Simulation summary

Q: What does r²SCAN+SOC give for In3Al3As2Sb4 in P3m1, #156?
A: The volume is 30 Å³ per atom.

Task: estimate the DFT (r2SCAN) result for Fe2Ga in P-62m.
Answer: volume 13 Å³ per atom

Task: estimate the PET-OMat-S (machine-learned potential) result for Mo5Ni4 in I4/mmm, #139 (ε_[110] = -1%, uniaxial).
Answer: volume 13 Å³ per atom

Task: estimate the DFT (r2SCAN) result for Ag3CrO6 in Cmc2_1, #36.
Answer: volume 14 Å³ per atom

Task: estimate the DFT (r2SCAN) result for CaCuSi in I4_1md, #109.
Answer: volume 20 Å³ per atom

Task: estimate the DFT (r2SCAN) result for CdMnSe2 in Cm, #8 (biaxially strained by -1.6% in the (001) plane).
Answer: volume 27 Å³ per atom

Q: What does DFT (r2SCAN) give for rutile stannic oxide in P4_2/mnm, #136 (biaxially strained by -1.2% in the (100) plane)?
A: The volume is 12 Å³ per atom.
Experimentally, unstrained SnO2 (P42/mnm) has a volume of 11.91 Å³/atom (diffraction).

Q: What does PET-OMat-S (machine-learned potential) give for ordered CuS0.5Te0.5 in P-4m2, #115?
A: The volume is 21 Å³ per atom.

Q: What does r²SCAN+rVV10 give for Nb3S4 in C2/m?
A: The volume is 18 Å³ per atom.

Task: estimate the OFR2 result for CaMgAl in Imma.
Answer: volume 24 Å³ per atom

Q: What does r²SCAN+D3(BJ)-ATM give for CsRb2BiF6 in R3, #146?
A: The volume is 22 Å³ per atom.

Task: estimate the hybrid DFT (HSE06) result for LaCoIr in Imma.
Answer: volume 17 Å³ per atom

Task: estimate the DFT (r2SCAN) result for Y3As2Se in C2/m.
Answer: volume 24 Å³ per atom

Q: What does DFT-LDA give for S in P3121 (remark: doubtful: it relaxed to a cell whose proportions differ from the given one's by over 8%)?
A: The volume is 21 Å³ per atom.
Experiment gives S (Fddd) a volume of 25.52 Å³/atom (diffraction).

Q: What does r²SCAN+rVV10 give for CuPt-type In0.5Al0.5P (pressure: 1 GPa)?
A: The volume is 23 Å³ per atom.

Task: estimate the r²SCAN+rVV10 result for C6H10O in P2_12_12_1, #19.
Answer: volume 8 Å³ per atom
Measurements on it find a volume of 8.45 Å³/atom (150 K, diffraction).

Task: estimate the DFT (PBEsol) result for ordered HfTa3Si0.5Ge1.5 in C2, #5.
Answer: volume 17 Å³ per atom

Task: estimate the DFT (r2SCAN) result for Ca3Bi2O7 in Cmc2_1, #36.
Answer: volume 15 Å³ per atom

Task: estimate the r²SCAN+rVV10 result for Ba2Cu2NpSe5 in C2/m, #12.
Answer: volume 26 Å³ per atom

Task: estimate the DFT (r2SCAN) result for pyrochlore scandium pyrosilicate in Fd-3m, #227 (pressure: 2 GPa).
Answer: volume 9 Å³ per atom
As measured, Sc2Si2O7 (C2/m) at ambient pressure has a volume of 11.47 Å³/atom (diffraction).

Q: What does DFT (r2SCAN) give for Mo2Rh3Ir3 in Amm2?
A: The volume is 14 Å³ per atom.

Task: estimate the r²SCAN+rVV10 result for AgMnSnTe3 in P2_1/m, #11.
Answer: volume 27 Å³ per atom

Q: What does MACE-MPA-0 (machine-learned potential) give for CaPtAs in P-6m2, #187?
A: The volume is 22 Å³ per atom.

Task: estimate the r²SCAN+U result for K2FeCl5·H2O in Pnma, #62.
Answer: volume 21 Å³ per atom
When it is measured, the volume is 20.62 Å³/atom (15 K, diffraction).